DFT results

When Cu3Mo2O9 [Pnma] is calculated with r2SCAN+U, the maximum sphere-projected spin moment is 0.73 μ_B, the avg. spin splitting (VBM − 1 eV to VBM) is 0.004 eV, the mean spin-splitting energy over the first 1 eV of the unoccupied bands is 0.002 eV and the energy of the most stable non-altermagnetic spin configuration with respect to the most stable altermagnetic one is -0.3 meV per magnetic atom. When it is measured, the ordered moment is 0.74 μB (for Cu, the largest of the copper sites' moments, at 1.6 K, by neutron diffraction, on a powder). We ran a learned potential on a-(SiO2)0.919(Sc2O3)0.081 and found that its mass density is 2.329 g/cm^3, its total atom concentration is 66.819 atoms/nm³ and its mean cation co-ordination number is 4.157.